## PtPdNi4 (F-43m)
r²SCAN results
volume per atom: 12 A^3/atom

## rock-salt TaC (Fm-3m), biaxial ε∥ = -1.6%, (110) plane
GGA-PBEsol results
volume per atom: 11 A^3/atom
lab value: unstrained TaC (Fm-3m): volume 11.04 Å³/atom (diffraction)

## CuP4S3Br (P-1)
r2SCAN+rVV10 results
volume per atom: 23 A^3/atom

## Rb2HPO4 (P21)
r²SCAN results
volume per atom: 17 A^3/atom

## Ba2SeH2 (P-3m1), at 8 GPa
r²SCAN results
volume per atom: 23 A^3/atom

## Cr2C (I4/mcm)
vdW-DF3-opt2 results
volume per atom: 9 A^3/atom

## C12H9Cl4NO (P-1)
r2SCAN+rVV10 results
volume per atom: 12 A^3/atom

## Na2SO4-V
HSEsol results
volume per atom: 12 A^3/atom
lab value: volume 12.67 Å³/atom (diffraction)

## MnV4O5 (C2/m)
HSE results
volume per atom: 10 A^3/atom

## AlIn3N2As2 (P3m1)
r²SCAN results
volume per atom: 20 A^3/atom

## ZnNi5 (Cmmm)
r²SCAN results
volume per atom: 11 A^3/atom

## InRh4Fe3 (Im-3m)
r²SCAN results
volume per atom: 14 A^3/atom

## Sn2CuPd2Au (P3m1)
GAM results
volume per atom: 18 A^3/atom

## AlZn3Mg2 (Fmmm)
r²SCAN results
volume per atom: 17 A^3/atom

## CdRh2Ca2 (Immm)
r²SCAN results
volume per atom: 22 A^3/atom

## V3Ir2CrO12 (Cmmm)
r2SCAN+U results
volume per atom: 10 A^3/atom